DFT results

compound & symmetry & method & remark & K/μ & longitudinal wave velocity [km/s] & shear sound velocity [km/s] & Debye velocity [km/s] & characteristic Debye temperature Θ [K] & κ$_{ph}$,min [W m-1 K-1] & observed \\
\hline
NaTi2Cl6 & C2/m & r2SCAN+U & - & 1.92 & 4.13 & 2.29 & 2.55 & 264 & 0.58 & - \\
ilmenite-type TlSbO$_{3}$ & - & r2SCAN+rVV10 & - & 1.67 & 3.29 & 1.90 & 2.11 & 243 & 0.59 & - \\
Zr$_{2}$MoPt & No. 123 & DFT-r2SCAN & metallic, and in good metals electrons carry most of the heat & 3.31 & 4.73 & 2.20 & 2.47 & 279 & 0.73 & - \\
CaCu$_{2}$O$_{4}$ & No. 88 & DFT-r2SCAN & - & 2.20 & 6.49 & 3.45 & 3.86 & 518 & 1.5 & - \\
Th$_{7}$Fe$_{3}$ & No. 186 & DFT-r2SCAN & metallic, and in good metals electrons carry most of the heat & 3.23 & 2.68 & 1.26 & 1.41 & 143 & 0.34 & Debye temperature = 152 K (from the low-temperature heat capacity, on a polycrystal) \\
Y$_{4}$RhAg$_{3}$ & No. 123 & DFT-r2SCAN & metallic, and in good metals electrons carry most of the heat & 2.78 & 4.09 & 2.02 & 2.26 & 238 & 0.56 & - \\
Sr$_{3}$Ta$_{2}$O$_{7}$ & No. 139 & DFT-r2SCAN & metallic, and in good metals electrons carry most of the heat & 2.13 & 6.05 & 3.25 & 3.63 & 449 & 1.2 & - \\
BaAgBiS3 & P21/m & r2SCAN+rVV10 & - & 1.98 & 3.72 & 2.04 & 2.28 & 229 & 0.50 & - \\
Y4Bi2SbAs & P2/m & r2SCAN+rVV10 & metallic, and in good metals electrons carry most of the heat & 1.60 & 4.20 & 2.45 & 2.72 & 264 & 0.54 & - \\
Cr2Pd6Au & Fmmm & DFT-r2SCAN & metallic, and in good metals electrons carry most of the heat & 2.89 & 4.56 & 2.22 & 2.49 & 301 & 0.82 & - \\
TiTaMnRh & No. 99 & DFT-r2SCAN & metallic, and in good metals electrons carry most of the heat & 3.16 & 5.34 & 2.52 & 2.84 & 347 & 0.98 & - \\
CaLaNi2 & R3m & r2SCAN+rVV10 & metallic, and in good metals electrons carry most of the heat & 2.63 & 3.46 & 1.74 & 1.95 & 197 & 0.45 & - \\
Mg$_{3}$Te$_{2}$Se & No. 9 & r2SCAN+rVV10 & - & 2.94 & 4.09 & 1.98 & 2.23 & 212 & 0.46 & - \\
Sc4CO & Imma & DFT-r2SCAN & metallic, and in good metals electrons carry most of the heat & 1.68 & 7.21 & 4.15 & 4.61 & 541 & 1.3 & - \\
Ba$_{2}$MgS$_{3}$ & No. 62 & r2SCAN+rVV10 & - & 1.75 & 4.59 & 2.61 & 2.90 & 287 & 0.60 & - \\
Y$_{6}$Sb$_{2}$As$_{3}$Te & No. 12 & r2SCAN+rVV10 & metallic, and in good metals electrons carry most of the heat & 1.50 & 4.94 & 2.93 & 3.25 & 323 & 0.67 & - \\